According to DFT (r2SCAN), N3Ta2V in P-6m2, #187 has a computed band-gap energy of 0.00 eV. According to DFT (r2SCAN), CaO4Y2 in Cmc21, #36 has a computed band-gap energy of 3.62 eV. At the hybrid DFT (HSE06) level, Cl3PbTl in Cmcm, #63 shows a computed band-gap energy of 3.61 eV. According to HSE06@PBE, defect chalcopyrite In2Se4Zn (+2% biaxial strain parallel to (001)) has a computed band-gap energy of 1.68 eV. Experimentally, unstrained In2Se4Zn (thiogallate, I-4) has a band gap of 1.74 eV (300 K, indirect, optical). At the r²SCAN+rVV10 level, InKS6Sn2 in Cm, #8 shows a computed band-gap energy of 2.03 eV. In the lab, InKS6Sn2 (layered SnS2-derived, trigonal, R-3m) shows a band gap of 2.17 eV (powder, 300 K, UV-Vis diffuse reflectance). According to DFT (r2SCAN), CuIn in P213, #198 has a computed band-gap energy of 0.00 eV. At the r²SCAN+rVV10 level, cubic RuTe2 shows a computed band-gap energy of 0.25 eV. Experimentally, RuTe2 (Pa-3) has a band gap of 0.39 eV (single crystal, optical absorption). According to DFT (r2SCAN), BH4Li in Pmn21, #31 has a computed band-gap energy of 6.37 eV. According to DFT (r2SCAN), BiLiNa2O4 in P2/c, #13 has a computed band-gap energy of 1.79 eV. According to vdW-DF2, the (11-20) C2FSc3 surface in P-3m1, #164 (9.9 Å thin film) has a computed band-gap energy of 0.54 eV. At the DD-RSH-CAM with spin-orbit coupling level, CsTl7(TeO3)4 in P1 shows a computed band-gap energy of 3.79 eV. According to DD-r²SCANH with spin-orbit coupling, Ca3P4Sr3 in P3m1, #156 has a computed band-gap energy of 2.81 eV. At the HSE06@PBE level, BN in Fmm2, #42 (under 1 GPa) shows a computed band-gap energy of 4.48 eV. Measurements on BN (phase not stated) at ambient pressure find a band gap of 6.0 eV. At the HSE06@PBE level, BeSeTeZn in R3m, #160 (-3% biaxial strain parallel to (0001)) shows a computed band-gap energy of 2.41 eV. According to DFT (PBEsol), cubic Cl2Sr (+2% biaxial strain parallel to (001)) has a computed band-gap energy of 4.99 eV. Measurements on unstrained Cl2Sr (Fm-3m) find a band gap of 7.5 eV. According to hybrid DFT (HSE06), In2BrCl in Fm-3m has a computed band-gap energy of 1.46 eV.